First-principles data

Q: What does r2SCAN+U give for Na3CrSiO4(CO3) (space group P21/m)?
A: The ΔH<sub>f</sub> is -2.32 eV/atom.

Task: estimate the r2SCAN+rVV10 result for K<sub>4</sub>TlAt<sub>5</sub> (space group I4/mmm).
Answer: ΔH<sub>f</sub> -1.30 eV/atom

Q: What does hybrid DFT (HSE06) give for Mo7Ni (space group P2/m) (remark: doubtful: it includes the strain energy of another functional's geometry)?
A: The ΔH<sub>f</sub> is 0.13 eV/atom.

Q: What does HSE06+D3 give for cubic Hf<sub>3</sub>N<sub>4</sub> (space group I-43d)?
A: The ΔH<sub>f</sub> is -1.82 eV/atom.

Q: What does r2SCAN+rVV10 give for KNaSb<sub>2</sub>Se<sub>4</sub> (space group P1)?
A: The ΔH<sub>f</sub> is -0.75 eV/atom.

Q: What does DFT (r2SCAN) give for Mn2Pd3Au3 (space group Immm)?
A: The ΔH<sub>f</sub> is -0.30 eV/atom.

Task: estimate the DFT (r2SCAN) result for Sr<sub>2</sub>Ni<sub>2</sub>Ga<sub>3</sub> (space group C2/m).
Answer: ΔH<sub>f</sub> -0.42 eV/atom

Task: estimate the DFT (r2SCAN) result for Ta<sub>2</sub>V<sub>3</sub>Fe (space group R-3m).
Answer: ΔH<sub>f</sub> -0.15 eV/atom

Q: What does r2SCAN+rVV10 give for RbI<sub>2</sub>Br (space group Cm)?
A: The ΔH<sub>f</sub> is -0.95 eV/atom.

Q: What does DFT-PBEsol give for B20 PtAl?
A: The ΔH<sub>f</sub> is -1.05 eV/atom.
As measured, PtAl (P213) has a formation enthalpy of -199.9 kJ/mol (quoted from the de Boer and Pretorius compilations).

Q: What does DFT (r2SCAN) give for MgHfO<sub>3</sub> (space group Cmcm)?
A: The ΔH<sub>f</sub> is -3.27 eV/atom.

Task: estimate the hybrid DFT (HSE06) result for BaAgCuSi (space group R3m) (remark: doubtful: it includes the strain energy of another functional's geometry).
Answer: ΔH<sub>f</sub> -0.20 eV/atom

Q: What does rSCAN give for Nb<sub>2</sub>CdC (space group P6<sub>3</sub>/mmc)?
A: The ΔH<sub>f</sub> is -0.45 eV/atom.

Q: What does DFT (r2SCAN) give for Li4Tb3BiS8 (space group R-3m)?
A: The ΔH<sub>f</sub> is -1.80 eV/atom.

Task: estimate the hybrid DFT (HSE06) result for SnGe4O9 (space group C2).
Answer: ΔH<sub>f</sub> -1.59 eV/atom

Task: estimate the DFT (LDA) result for TiV<sub>3</sub>Sn<sub>2</sub>Ge<sub>2</sub> (space group P3m1).
Answer: ΔH<sub>f</sub> -0.09 eV/atom

Q: What does DFT (r2SCAN) give for Ta<sub>10</sub>Al<sub>6</sub>B (space group P-31m)?
A: The ΔH<sub>f</sub> is -0.35 eV/atom.

Q: What does hybrid DFT (HSE06) give for LaPd<sub>3</sub>RhHg (space group R3m) (remark: doubtful: it includes the strain energy of another functional's geometry)?
A: The ΔH<sub>f</sub> is -0.68 eV/atom.

Task: estimate the DFT (r2SCAN) result for MnRhPt (space group Pmm2).
Answer: ΔH<sub>f</sub> -0.43 eV/atom

Task: estimate the DFT (r2SCAN) result for HfMnRh<sub>2</sub> (space group Fm-3m).
Answer: ΔH<sub>f</sub> -0.83 eV/atom

Q: What does r2SCAN+rVV10 give for LiMoO<sub>3</sub> (space group R3c)?
A: The ΔH<sub>f</sub> is -2.23 eV/atom.

Q: What does DFT (r2SCAN) give for ErCu2Ga2 (space group I4/mmm)?
A: The ΔH<sub>f</sub> is -0.46 eV/atom.

Q: What does r2SCAN+U give for Mg<sub>2</sub>ScMoO<sub>6</sub> (space group P1)?
A: The ΔH<sub>f</sub> is -2.88 eV/atom.

Task: estimate the r2SCAN+rVV10 result for BaAg<sub>2</sub>RuBr<sub>8</sub> (space group P-1).
Answer: ΔH<sub>f</sub> -0.89 eV/atom